Calculated properties

When Co5AlSi2 (Pbam) is calculated with r²SCAN, the theoretical band gap is 0.00 eV. When FeNbF6 (P-1) is calculated with r2SCAN+U, the theoretical band gap is 0.66 eV. When Al2Cr2V2O9 (P-3c1) is calculated with HSE, the theoretical band gap is 3.02 eV. When Sr3GaTi2O9 (P-3m1) is calculated with HSE, the theoretical band gap is 0.00 eV. When Na2MnTeO6 (R3) (alternating spin-up and spin-down (10-10) planes) is calculated with TM, the theoretical band gap is 2.16 eV. When α-GeTe is calculated with G0W0 with spin-orbit coupling, the theoretical band gap is 0.63 eV. Experiment gives it an optical gap of 0.5 eV. We ran HSE on HfOSe (P4/nmm) (-1.5% (110) biaxial strain) and found that its theoretical band gap is 1.50 eV. When LaPdIrO6 (P-31c) is calculated with HSE, the theoretical band gap is 1.50 eV. We ran r²SCAN on Ti4AuSbN2 (P-6m2) and found that its theoretical band gap is 0.00 eV. When Rh5Ni (P4/mmm) (at 4 gigapascals) is calculated with SG4, the theoretical band gap is 0.00 eV. When MgTi3S6 (P-3m1) is calculated with HSE, the theoretical band gap is 0.68 eV. We ran GGA-PBEsol on Ti2Fe3Al (P4/mmm) (+1% strain applied along the [001] axis) and found that its theoretical band gap is 0.00 eV. We ran DD-r2SCANH on KLi2F3 (I4/mmm) and found that its theoretical band gap is 13.29 eV. We ran HSE06+D3(BJ) on C11H17NO3 (P1) and found that its theoretical band gap is 5.65 eV. When Cd3Sc3Sb3SeS2 (Cm) (on the lattice of Cd3Sc3As3SeS2) is calculated with LDA (remark: doubtful: the gap is so narrow that the bands may be crossed or inverted), the theoretical band gap is 0.02 eV. We ran r²SCAN on K4BaSnSe2Te2 (Pm) and found that its theoretical band gap is 1.35 eV. When the (11-20) surface of Mg2Pd3Sb (P-3m1) (9.1 Å film) is calculated with HSEsol+SOC, the theoretical band gap is 0.00 eV. When TlGeTaO5 (Pna2_1) is calculated with HSE, the theoretical band gap is 4.92 eV. When MgCu2GeSe4 (I-42m) is calculated with HSE, the theoretical band gap is 1.31 eV. When Bi2RuO6 (C2/m) is calculated with HSE, the theoretical band gap is 1.37 eV. When rocksalt BN is calculated with HSE, the theoretical band gap is 2.19 eV. In experiments on BN (hexagonal, P63/mmc), the band gap is 5.8 eV (298 K). When Cs2Br2Cl3F (P3m1) is calculated with DD-PBE0, the theoretical band gap is 6.41 eV. We ran HSE on Ni3InSn2 (P6/mmm) (+1.5% biaxial strain in the (0001) plane) and found that its theoretical band gap is 0.00 eV. When Tl2MnFCl3 (Immm) is calculated with GW (G₀W₀@r2SCAN) (remark: not the ground state), the theoretical band gap is 3.13 eV. We ran WC on Y2ScCu3 (P4/mmm) and found that its theoretical band gap is 0.00 eV. When RbKSnSe2S (P-1) is calculated with HSE, the theoretical band gap is 2.90 eV. When TaWAl10 (P312) is calculated with HSE, the theoretical band gap is 0.00 eV. When NaAg3HfTe4 (P-43m) (+2.4% strain applied along the [001] axis) is calculated with PBEsol0, the theoretical band gap is 2.90 eV. We ran HSE on CsTiPo2 (C2/c) and found that its theoretical band gap is 1.79 eV. We ran B3LYP on Ca2CdTeO6 (R3) and found that its theoretical band gap is 4.01 eV. Experimentally, Ca2CdTeO6 (P21/c) has a band gap of 3.9 eV (powder, diffuse reflectance). We ran HSE on layered LiNbO2 and found that its theoretical band gap is 2.41 eV. We ran HSE on Ga4GeSb2Se (I-42m) and found that its theoretical band gap is 0.66 eV.